Simulation summary

| Crystal | Symmetry | Case | Method | Volume [Å³ per atom] | measured |
|---|---|---|---|---|---|
| beta-Ga2Se3 | No. 9 | (001) in-plane biaxial strain of -0.8% | r2SCAN | 24.8 | unstrained Ga2Se3 (Cc): volume = 24.56 Å³/atom (diffraction) |
| monoclinic Na2Pd2US4 | No. 12 | - | r2SCAN | 20.4 | - |
| hexagonal VGe2 | No. 180 | - | MS-PBEl | 14.4 | - |
| rhombohedral CdInAsTe | No. 160 | - | r²SCAN+rVV10 | 31.1 | - |